Within r2SCAN meta-GGA, BaSr2Ti3O9 (P-3m1, No. 164) (under uniaxial strain of +1.6% in the [11-20] direction) is found to have a calculated energy gap of 2.16 eV.
Ca2Pd4Ge3 (Cmce, No. 64) was studied in r2SCAN meta-GGA, where its absorption cross section per unit volume of a small sphere in water from 400 to 700 nm equals 27 μm²/μm³ and its absorption cross section per unit volume of a small sphere in water from 700 to 1350 nm equals 5.1 μm²/μm³.
Cu2TlGaSe4 (I-42m, No. 121) was studied in DFT (PBEsol), where its lowest optical phonon frequency at Γ (imaginary shown as negative) equals 47.72 1/cm.
Within r2SCAN meta-GGA, Ca2NAt (R-3m, No. 166) is found to have a mean atomic volume of 23.9 Å³ per atom.
SrHOCl (P6_3mc, No. 186) (biaxially strained by +0.75% in the (11-20) plane) was studied in r2SCAN meta-GGA, where its ΔE vs. the undeformed cell equals 0.291 meV/atom and its average in-plane stress (tensile positive) equals 0.497 GPa.
A substitutional nitrogen impurity at the oxygen site in CdMoTeO6 (P-42_1m, No. 113) (crystallographic site 4e, x/a = 0.28, y/b = 0.78, z/c = 0.79) was studied in r²SCAN+rVV10 with HSE06 band edges (remark: further charges may be stable), where its transition level (3+/0) above E_v equals 1.37 eV, its transition level (3+/0) below E_c equals 2.95 eV, its acceptor level (0/-) above E_v equals 1.45 eV and its acceptor level (0/-) below E_c equals 2.88 eV.
Within HSE06 hybrid DFT, BaBiBS4 (C2/m, No. 12) is found to have a calculated energy gap of 2.78 eV. In experiments on it, the band gap is 2.34 eV (experimental value quoted from Geng et al.).
MgIrO4 (Pnc2, No. 30) (temp. 300 K) was studied in r2SCAN meta-GGA, where its median mean free path of heat-carrying phonons equals 76 nm, its median heat-carrier speed equals 3.2 km s⁻¹ and its median relaxation time of heat-carrying phonons equals 21 ps.
Within optB88-vdW, B19 TiPd (Pmma, No. 51) is found to have an electronic DOS in a window of about ±0.4 eV centered on the Fermi energy of 1.194 states/eV per atom.
CsMnIO6 (P312) was studied in r2SCAN meta-GGA, where its absolute local spin moment on Mn including SOC equals 2.49 μ_B.
Ba2SrCaTe4 (P2/m) (at 600 K) was studied in r²SCAN+rVV10, where its κ_L along a equals 2.0 W/(m·K), its κ_lat (b axis) equals 2.2 W/(m·K) and its κ_L,c equals 2.2 W/(m·K).
AgCu5 (P-3m1, No. 164) was studied in TM, where its electronic DOS in a window of about ±0.2 eV centered on the Fermi energy equals 0.299 states/eV per atom.
Within r²SCAN with HSE06 band edges, the IrSi/Si(111) interface, with Ge segregated at the interface (remark: this method failed its lab check) is found to have a Φ_Bn of 0.74 eV and a Φ_Bp of 0.38 eV.
Pd3Te2 (Cmcm) was studied in r²SCAN+DMFT at 600 K with a fixed double counting, paramagnetic, where its charge gap of the paramagnetic DMFT solution equals 0.0 eV, its DMFT quasiparticle mass enhancement m*/m_b equals 1.05, its γ per formula unit (DMFT) equals 7.4 mJ/(mol K²), its largest equal-time local moment along one axis in DMFT equals 0.74 μ_B and its largest PM-state long-lived site magnetic moment along one axis calculated with DMFT equals 0.04 μ_B.
Within r2SCAN meta-GGA, Sc2GaSn3 (I41/amd) is found to have a shear modulus of 45.6 GPa, a Young's modulus E of 113 GPa, a Poisson ratio (ν) of 0.24, a density ρ of 6.47 g/cc, a bulk modulus B of 70.9 GPa and a universal anisotropy index A^U of 0.50.
Within r2SCAN meta-GGA, W3La on amorphous SiO2 (remark: a learned potential made the glass) is found to have an effective work function of 3.296 eV, a Φ_m,vac (separated metal slab) of 2.517 eV and an unrelaxed W_sep of 2.181 J/m².
The (11-20) face of LiBaBi (P6_3/mmc, No. 194) (12.4 Å slab) was studied in sX-LDA, where its calculated energy gap equals 0.38 eV.
Within r2SCAN meta-GGA, Ca3LaPt4 (P4/mmm, No. 123) is found to have an average Bader volume of Ca of 12.7 Å³, an average Bader volume of La of 19.8 Å³ and an average Bader volume of Pt of 29.0 Å³.
Within r2SCAN meta-GGA, SrPt3In3 (Pmmn, No. 59) is found to have an absorption cross section per unit volume of a small sphere in water from 400 to 700 nm of 26 μm²/μm³ and an absorption cross section per unit volume of a small sphere in water from 700 to 1350 nm of 4.1 μm²/μm³.
Y4In5Ga2 (P2/m, No. 10) was studied in r2SCAN meta-GGA, where its formation enthalpy equals -0.59 eV per atom.
Within HSE06 + spin-orbit coupling, electrons in the conduction band of BaBi2O5 (Cmcm, No. 63) is found to have an absolute Seebeck coefficient S(T = 900 K) at doping level N = 1e+18 cm⁻³ of -9 μV/K, an absolute Seebeck coefficient S(T = 900 K) at doping level N = 1e+19 cm⁻³ of -14 μV/K, an absolute Seebeck coefficient S(T = 900 K) at doping level N = 1e+20 cm⁻³ of -54 μV/K and an absolute Seebeck coefficient S(T = 900 K) at doping level N = 1e+21 cm⁻³ of -52 μV/K.
Within r2SCAN meta-GGA, CaZn3O4 (Cm) (at 300 K) is found to have a κ_L along a of 9.8 W/(m·K), a κ_lat (b axis) of 13 W/(m·K) and a κ_L,c of 7.8 W/(m·K).
BiI3(0001) (R-3) with a KNdS2(0001) (R-3m) overlayer was studied in r²SCAN+rVV10, where its work of separation equals 0.20 J/m² and its shortest film–substrate distance equals 3.60 Å.
Within DFT-LDA, Au3VTe4 (P-43m, No. 215) (fixed Ag3VTe4 cell) is found to have a calculated lowest direct band-gap energy E_dir of 0.704 eV.